Computed values

[hybrid DFT (HSE06)] CoIn2SnO6 (space group R3): largest absolute integrated magnetization in any Co atomic sphere = 2.62 μ_B
[hybrid DFT (HSE06)] K4Cu3F10 (space group I4/mmm): largest absolute integrated magnetization in any Cu atomic sphere = 0.87 μ_B
[hybrid DFT (HSE06)] Ni2RhSe4 (space group Imma): largest absolute integrated magnetization in any Ni atomic sphere = 1.10 μ_B
[hybrid DFT (HSE06)] α-MnMoO4 (space group C2/m): largest absolute integrated magnetization in any Mn atomic sphere = 4.18 μ_B
[hybrid DFT (HSE06)] BaCo(SeO3)2 (space group C2/c): largest absolute integrated magnetization in any Co atomic sphere = 2.55 μ_B
[hybrid DFT (HSE06)] Ba2RhPtN (space group P4/mmm): largest absolute integrated magnetization in any Rh atomic sphere = 0.58 μ_B
[hybrid DFT (HSE06)] SrFeCmHfO6 (space group F-43m): largest site-projected moment magnitude in the curium atomic spheres = 6.80 μ_B, largest absolute integrated magnetization in any Fe atomic sphere = 4.03 μ_B
[hybrid DFT (HSE06)] Ba3Co2RuO9 (space group Cm): largest absolute integrated magnetization in any Ru atomic sphere = 1.52 μ_B, largest absolute integrated magnetization in any Co atomic sphere = 0.95 μ_B, largest absolute integrated magnetization in any O atomic sphere = 0.22 μ_B
[hybrid DFT (HSE06)] K2Hg3IrO6 (space group C2/m): largest absolute integrated magnetization in any Ir atomic sphere = 0.51 μ_B, largest absolute integrated magnetization in any O atomic sphere = 0.17 μ_B
[hybrid DFT (HSE06)] BiCrO3 (space group R3c): largest absolute integrated magnetization in any Cr atomic sphere = 2.43 μ_B; vs observed: BiCrO3 (monoclinic distorted perovskite, C2/c): ordered moment 2.55 μB (powder, for Cr, neutron diffraction)
[hybrid DFT (HSE06)] KAlVBr6 (space group P-31c): largest absolute integrated magnetization in any V atomic sphere = 2.57 μ_B
[hybrid DFT (HSE06)] TcOCl2 (space group Immm): largest absolute integrated magnetization in any Tc atomic sphere = 0.47 μ_B
[hybrid DFT (HSE06)] MnAuCl4 (space group C2/c): largest absolute integrated magnetization in any Mn atomic sphere = 3.79 μ_B
[hybrid DFT (HSE06)] Rb2LaF6 (space group P-62m): largest absolute integrated magnetization in any F atomic sphere = 0.23 μ_B
[hybrid DFT (HSE06)] Ce4YN5 (space group I4/mmm): largest absolute integrated magnetization in any Ce atomic sphere = 0.86 μ_B
[hybrid DFT (HSE06)] ZnCr3(SO4)6 (space group R3): largest absolute integrated magnetization in any Cr atomic sphere = 2.46 μ_B
[hybrid DFT (HSE06)] CsPbFe2Br8 (space group Cm): largest absolute integrated magnetization in any Fe atomic sphere = 3.92 μ_B, largest absolute integrated magnetization in any Br atomic sphere = 0.14 μ_B
[hybrid DFT (HSE06)] K6SbF12 (space group R-3): largest absolute integrated magnetization in any F atomic sphere = 0.17 μ_B
[hybrid DFT (HSE06)] Cs3KMn2Br9 (space group P-3m1): largest absolute integrated magnetization in any Mn atomic sphere = 4.31 μ_B
[hybrid DFT (HSE06)] Ca3Ge3Mo2O12 (space group Ia-3d): largest absolute integrated magnetization in any Mo atomic sphere = 1.75 μ_B
[hybrid DFT (HSE06)] KBa3IrO6 (space group R-3c): largest absolute integrated magnetization in any Ir atomic sphere = 0.89 μ_B, largest absolute integrated magnetization in any O atomic sphere = 0.19 μ_B
[hybrid DFT (HSE06)] ZnFeO3 (space group P-1): largest absolute integrated magnetization in any Fe atomic sphere = 3.27 μ_B
[hybrid DFT (HSE06)] Sr2InHfO6 (space group P2_1/c): largest absolute integrated magnetization in any O atomic sphere = 0.23 μ_B
[hybrid DFT (HSE06)] BaPb2MnCl8 (space group P2/m): largest absolute integrated magnetization in any Mn atomic sphere = 4.51 μ_B
[hybrid DFT (HSE06)] Na3Cr4F12 (space group R-3): largest absolute integrated magnetization in any Cr atomic sphere = 3.15 μ_B
[hybrid DFT (HSE06)] AgCoTeO6 (space group Cc): largest absolute integrated magnetization in any Co atomic sphere = 0.89 μ_B, largest absolute integrated magnetization in any Ag atomic sphere = 0.55 μ_B, largest absolute integrated magnetization in any O atomic sphere = 0.11 μ_B
[hybrid DFT (HSE06)] Cs2RbAs2 (space group C2/c): largest absolute integrated magnetization in any As atomic sphere = 0.15 μ_B
[hybrid DFT (HSE06)] NiCoSb2S2 (space group P2_1): largest absolute integrated magnetization in any Co atomic sphere = 0.91 μ_B, largest absolute integrated magnetization in any Ni atomic sphere = 0.83 μ_B, largest absolute integrated magnetization in any Sb atomic sphere = 0.13 μ_B
[hybrid DFT (HSE06)] C16H28CuN2O10S4 (space group P-1): largest absolute integrated magnetization in any Cu atomic sphere = 0.47 μ_B
[hybrid DFT (HSE06)] Rb6Mn3Br14 (space group P3): largest absolute integrated magnetization in any Mn atomic sphere = 4.41 μ_B
[hybrid DFT (HSE06)] Ruddlesden-Popper Sr3Fe2O6 (space group I4/mmm): largest absolute integrated magnetization in any Fe atomic sphere = 3.78 μ_B, largest absolute integrated magnetization in any O atomic sphere = 0.20 μ_B
[hybrid DFT (HSE06)] Rb3Na2MgF9 (space group P-3m1): largest absolute integrated magnetization in any F atomic sphere = 0.43 μ_B